Simulation summary

| compound | symmetry | system | functional | remark | result | experiment |
|---|---|---|---|---|---|---|
| orthorhombic LaZn2In | Cmcm | - | DFT-r2SCAN | metallic, and in good metals electrons carry most of the heat | ratio of bulk to shear moduli (K/G) 1.57; speed of sound (longitudinal) 4.10 km/s; speed of sound (transverse waves) 2.41 km/s; average sound speed v_avg 2.67 km/s; Debye temperature (ΘD) 283 K; minimum phonon thermal conductivity 0.63 W m⁻¹ K⁻¹ | - |
| hexagonal vanadium monoselenide (VSe) | P63/mmc | (0001) biaxial strain, ε∥ = -2.4%, ε⊥ = 0 | LDA+SOC | not the ground state | density of states N(E) averaged over approximately EF ± 0.2 eV 1.336 states/eV per atom; largest on-site spin moment 1.913 μ_B; maximum absolute local orbital moment 0.041 μ_B | - |
| magnesium metagermanate ilmenite | - | - | DD-RSH-CAM with spin-orbit coupling | - | computed band gap 7.67 eV | MgGeO3 (Pbca): optical gap = 5.68 eV (polycrystal, 295 K, diffuse reflectance) |
| rhombohedral Zr6InC | R-3 | - | DFT-r2SCAN | - | density of states at the Fermi energy 0.62 per eV per atom | - |
| monoclinic GaAl2Te3 | C2/m | - | r²SCAN+rVV10 | no self-trapped carrier was found | self-trapping energy EST of a hole 0.00 eV | - |
| tetragonal Li2TlAlSe4 | I-4 | neutral Se vacancy (V_Se), 32-atom simulation cell, with respect to the elemental phases | r²SCAN+D4 | - | E_form 2.07 eV | - |
| orthorhombic Ti3ZnN | Cmcm | - | DFT-r2SCAN | - | 3d orbital population per Ti atom (occupied states) 2.9; occupied Ti 3d band center relative to the Fermi level -1.81 eV; 3d orbital population per Zn atom (occupied states) 9.9; occupied Zn 3d band center relative to the Fermi level -7.21 eV; 2p orbital population per N atom (occupied states) 4.2; occupied N 2p band center relative to the Fermi level -5.28 eV | - |
| rhombohedral AuRhS2 | R-3m | - | DFT-r2SCAN | - | bulk modulus K 116 GPa | - |
| triclinic KBaRh3PtBi4 | P-1 | - | r²SCAN+rVV10 | - | heat of formation -0.39 eV atom⁻¹ | - |
| monoclinic Ca4InGe4 | C2/c | - | DFT-r2SCAN | - | ωp 1.79 eV; Fermi velocity vF (rms) 3.60 ×10⁵ m/s; λ × ρ0 58.1 ×10⁻¹⁶ Ω m²; minimum unscreened plasma frequency 1.47 eV; maximum plasma frequency 2.24 eV; product of bulk resistivity and mean free path (ρ0λ) along the optimal axis 41.9 ×10⁻¹⁶ Ω m² | - |
| Zr3Te (110) deposited on Si3Ge (112) [diamond structure (110)] | - | - | r²SCAN+rVV10 | this method failed a lab check: work of separation | work per unit area to separate the interface into two free surfaces 4.01 J/m2 | - |
| Ag3ZrCl8 | C222 | - | r²SCAN+rVV10 | - | minimum Zr–Cl interatomic distance 2.47 angstrom; minimum Ag–Cl interatomic distance 2.52 angstrom | - |
| trigonal EuMn2Sb2 | P-3m1 | - | r²SCAN+rVV10 | - | minimum Mn–Sb interatomic distance 2.71 angstrom; minimum Eu–Sb interatomic distance 3.26 angstrom | - |
| LuOBr | P4/nmm | holes | HSE06 + SOC | - | peak thermoelectric power factor per relaxation time at 300 K 8.2 ×10¹⁰ W/(m K² s); peak thermoelectric power factor per relaxation time at 600 K 23 ×10¹⁰ W/(m K² s); peak thermoelectric power factor per relaxation time at 900 K 38 ×10¹⁰ W/(m K² s) | - |
| W5Mn3 | I4/mmm | - | DFT-PBEsol | doubtful | density 16.28 g/cm3; average nearest-neighbor distance 2.599 angstrom; lattice parameter a 4.284 angstrom; unit-cell parameter c 12.05 angstrom; mean W-site bond distance (CN = 8) 2.624 angstrom | - |
| Bi2SnSe4 | R-3m | - | r²SCAN + SOC | The undoped crystal's own electrons and holes change the coefficient by 10 μV/K or more up to 10¹⁹ per cm³ at 300 K, up to 10²⁰ at 600 K and up to 10²⁰ at 900 K, and the second set's often at heavier doping and lower temperature too. Those values hang on the gap, and on giving electrons and holes the same relaxation time. r2SCAN usually makes a gap too narrow. HSE06 gives these bands a gap of 0.20 eV | Seebeck coefficient S (undoped, DOS scattering, 300 K) -158 μV/K; Seebeck coefficient S (undoped, DOS scattering, 600 K) -82 μV/K; Seebeck coefficient S (undoped, DOS scattering, 900 K) -56 μV/K | - |
| fcc silver | - | uniaxially strained by +1.6% along [111], zero transverse strain | SCAN | - | ρ0λ within the basal plane 8.477 10⁻¹⁶ Ω m²; ρ0λ along c 8.578 10⁻¹⁶ Ω m²; E_strain 1.629 meV atom⁻¹; uniaxial tensile stress (negative in compression) 2.290 GPa | - |
| orthorhombic distrontium cuprate (Sr2CuO3) | Immm | - | DFT-r2SCAN | - | bulk modulus K 108 GPa | - |
| orthorhombic dicalcium stannide | - | CB electrons | HSE06 + SOC | - | absolute Seebeck coefficient S(T = 300 K) at doping level N = 1e+18 cm⁻³ -436 μV/K; absolute Seebeck coefficient S(T = 300 K) at doping level N = 1e+19 cm⁻³ -257 μV/K; absolute Seebeck coefficient S(T = 300 K) at doping level N = 1e+20 cm⁻³ -122 μV/K; absolute Seebeck coefficient S(T = 300 K) at doping level N = 1e+21 cm⁻³ -34 μV/K | - |
| orthorhombic ammonium dithiocarbamate (NH4CH2NS2) | Pca21 | - | r²SCAN+rVV10 | - | minimum H–N interatomic distance 1.01 angstrom; minimum C–N interatomic distance 1.33 angstrom; minimum C–S interatomic distance 1.72 angstrom | - |
| monoclinic K5InBr6 | C2/m | - | r²SCAN+rVV10 | - | E_above_hull 13 meV atom⁻¹; E_coh 3.11 eV atom⁻¹; density 3.12 g/cm3 | - |
| monoclinic magnesium nitride (Mg3N2) | C2/m | - | DFT-r2SCAN | - | shear modulus μ 55 GPa; Young modulus 141 GPa | - |
| triclinic Zn6Ga2Al | P-1 | - | DFT-r2SCAN | - | elastic stiffness constant C45 -0.3 GPa; elastic stiffness constant C46 -0.5 GPa; elastic stiffness constant C56 18.5 GPa | - |
| tetragonal CuInSiTe4 | I-4 | CB electrons | HSE06 + SOC | - | maximum power factor divided by relaxation time at 300 K with a Seebeck coefficient magnitude of at least 100 μV/K 12 ×10¹⁰ W/(m K² s) | - |
| hexagonal TbRh3B2 | P6/mmm | - | r²SCAN+rVV10, from the Fermi surface | - | mean plasma frequency 5.00 eV | - |
| SrAu2 | Imma | - | DFT-r2SCAN | - | heat of formation -0.79 eV atom⁻¹ | - |
| Ca3CuIn3Ge2 | P-62m | - | DFT-r2SCAN | - | 3d orbital population per Cu atom (occupied states) 9.7; occupied Cu 3d band center relative to the Fermi level -3.14 eV; 5s orbital population per In atom (occupied states) 1.3; occupied In 5s band center relative to the Fermi level -5.70 eV; 5p orbital population per In atom (occupied states) 2.5; occupied In 5p band center relative to the Fermi level -2.96 eV | - |
| CoRhPt6 | P4/mmm | - | DFT-r2SCAN | - | shear modulus μ 96.1 GPa; Young modulus 255 GPa; Poisson's ratio σ 0.33; density 18.8 g/cm3; bulk modulus B 246 GPa; universal anisotropy index (5G_V/GR + KV/KR − 6) 0.42 | - |
| orthorhombic BaAu5Ga2 | Pnma | - | DFT-r2SCAN | - | heat of formation -0.51 eV atom⁻¹ | - |
| tetragonal W2Ru2CuAl3 | P4mm | - | DFT-HSE06 | - | density of states N(E) averaged over approximately EF ± 0.2 eV 0.521 states/eV per atom | - |
| tetragonal sodium tetrasulfide (NaS2) | I-42d | (112) facet, half a plane of Na termination above Na and S, from the bulk band edges | DFT-HSE06 | - | surface ionization energy 5.07 eV | - |
| amorphous silicon-nitrogen-oxygen (40 at.% Si, 40 at.% N and 20 at.% O) | - | K in an interstitial position (K_i) | DFT-HSE06 | this method failed its lab check in oxides; a learned potential made the glass; the carrier often lies away from the defect | standard deviation of the (+1/0) charge transition level above the VBM across sites 0.40 eV | - |